Computed values

formula	space group	system	functional	remark	result
Nb2N3	Pnma	-	GGA-PBEsol	-	mean density of states in a window of roughly ±0.4 eV centred on E_F 0.280 states/eV per atom
BaCl2	I41/amd	-	r²SCAN	-	high-frequency dielectric constant ε_∞ (r2SCAN) 2.25
NaBaBS₃	P2₁/c	(010) facet	r²SCAN+rVV10	-	surface energy σ 0.48 J/m²
Mg₂Ga₂Se₅	P3̄m1	-	r²SCAN+rVV10	-	phonon free energy F_ph(50 K) 31 meV atom⁻¹; phonon free energy F_ph(100 K) 27 meV atom⁻¹; phonon free energy F_ph(200 K) 7 meV atom⁻¹; phonon free energy F_ph(298 K) -24 meV atom⁻¹; phonon free energy F_ph(600 K) -160 meV atom⁻¹; phonon free energy F_ph(1000 K) -400 meV atom⁻¹
Mn₄HgGaC₂	P6̄m2	-	MACE-MPA-0 (machine-learned potential)	-	G_Hill 71.17 GPa; aggregate Young's modulus Y (VRH) 178.6 GPa; C11 248.0 GPa; C12 80.71 GPa; C13 63.77 GPa; C33 191.8 GPa
Na3ZnF6	P21/c	-	r²SCAN	-	convex hull distance ΔE_hull 0.0 meV atom⁻¹; cohesive energy (E_coh) 3.58 eV atom⁻¹; calculated density 3.38 g/cm³
KInGe₂Cl₈	P1̄	-	r²SCAN+rVV10	-	single-layer thickness (outermost atoms, center to center) 5.46 Å; interlayer d-spacing of the bulk 7.07 Å; closest interlayer contact distance 3.25 Å
CoNiP	F4̄3m	-	r²SCAN	-	highest spin moment in any atom-centred sphere 0.75 μ_B
NbMo₃C₂N₂	P3̄m1	-	MACE-MPA-0 (machine-learned potential)	-	C44 88.70 GPa; VRH Poisson's ratio 0.350; isotropic aggregate V_P 7.752 km/s; speed of sound (shear waves, polycrystal) 3.720 km/s; θ_D from elastic constants 567.9 K
K₂SbAs	P2₁/c	(101) facet	r²SCAN+rVV10	-	surface energy σ 0.28 J/m²
ZnAu₂SnS₄	C2/m	temperature: 300	HSE	-	lattice thermal conductivity along the c axis at 300 K (BTE, HSE06) 1.78 W/m-K
HfZrO4	Pc	La on Hf's site next to Mg on Hf's site, an ordered alloy	r²SCAN	the host may rearrange around La_Hf–Mg_Hf(+1)	trap level E_t − E_v (+1/0) -0.01 eV
KCa₇GaSn₆Te₇O₄₂	P3	-	a hybrid's calculation of manganese's light (HSE06 ΔSCF on r²SCAN+U's structure, scaled to measurement)	-	Mn²⁺ emission energy 1.84 eV
Tl₃ScPu₃S₈	R3̄m	-	r²SCAN+rVV10	-	average Bader volume per Tl atom 30.8 Å^3; average Bader volume per Sc atom 10.4 Å^3; average Bader volume per Pu atom 19.8 Å^3; average Bader volume per S atom 29.6 Å^3
Pt₂CuAl₃	P4/mmm	-	HISS	-	calculated band-gap energy 0.00 eV
strontium tellurite	P2₁/c	-	r²SCAN	-	self-trapped hole level depth 1.76 eV; energy gain upon hole self-trapping 0.63 eV